{"formula": "MgRh2Sn", "sg": "Fm-3m, no. 225", "xc": "DFT (r2SCAN)", "formation energy from the elements [eV/atom]": -0.67}
{"formula": "NiAs-type PtSn", "sg": "P63/mmc, no. 194", "xc": "DFT (r2SCAN)", "formation energy from the elements [eV/atom]": -0.61, "measured": "formation enthalpy -117 kJ/mol (NiAs type, 298 K)"}
{"formula": "BaMg2P2", "sg": "I4/mmm, no. 139", "xc": "LAK", "cell volume per atom [Å^3/atom]": 24.3}
{"formula": "WMoC", "sg": "P3m1, no. 156", "xc": "DFT (r2SCAN)", "C13 [GPa]": 227.6, "C33 [GPa]": 530.8, "C44 [GPa]": 156.7, "directionally averaged bare plasma frequency [eV]": 6.780, "Drude ħω_p (ab-plane component) [eV]": 6.221, "intraband plasma frequency ω_p (E ∥ c) [eV]": 7.777}
{"formula": "BaNdCr2O6", "sg": "P4/mmm, no. 123", "xc": "DFT (PBE)", "modulus of rigidity [GPa]": 103, "elastic modulus (E) [GPa]": 258}
{"formula": "ScCoSi2", "sg": "P63/mmc, no. 194", "xc": "DFT (r2SCAN)", "net magnetization [μB per atom]": 0.00}
{"formula": "antiperovskite Sr3NSb", "sg": "Pm-3m, no. 221", "case": "+0.8% biaxial strain parallel to (111)", "xc": "DFT-LDA", "cell volume per atom [Å^3/atom]": 26.5}
{"formula": "BaGaSn2", "sg": "I4/mmm, no. 139", "xc": "DFT (r2SCAN)", "cell volume per atom [Å^3/atom]": 31.5}
{"formula": "(NO2)NO2Cl2F4", "sg": "P1", "xc": "r2SCAN+D4", "net magnetization [μB per atom]": 0.00}
{"formula": "HfSnO4", "sg": "R-3m", "case": "at 2.5 GPa", "xc": "DFT (PBEsol)", "ε(0)": 24.5}
{"formula": "Ga3P2As", "sg": "I-4m2, no. 119", "xc": "DFT (PBE)", "calculated electronic band gap [eV]": 1.41}
{"formula": "InGa2P2As", "sg": "Imm2", "xc": "DFT (PBE)", "remark": "without LO-TO splitting", "top zone-centre optical mode [cm⁻¹]": 349}
{"formula": "Ti3N2", "sg": "R-3c, no. 167", "xc": "DFT (r2SCAN)", "formation energy from the elements [eV/atom]": -1.62}
{"formula": "Mo", "sg": "Im-3m", "xc": "MS2", "cell volume per atom [Å^3/atom]": 15.5, "measured": "volume 15.58 Å³/atom (diffraction)"}
{"formula": "cubic lithium sulphide", "case": "-1.2% biaxial strain parallel to (111)", "xc": "DFT (PBEsol)", "cell volume per atom [Å^3/atom]": 14.8, "measured": "unstrained Li2S (Fm-3m): volume 15.62 Å³/atom (diffraction)"}
{"formula": "strontium fluorosilicate", "sg": "R-3m, no. 166", "xc": "PBEsol, fully quasi-harmonic", "mean linear thermal expansion coefficient at 300 K (full QHA, PBEsol) [ppm/K]": 37.0}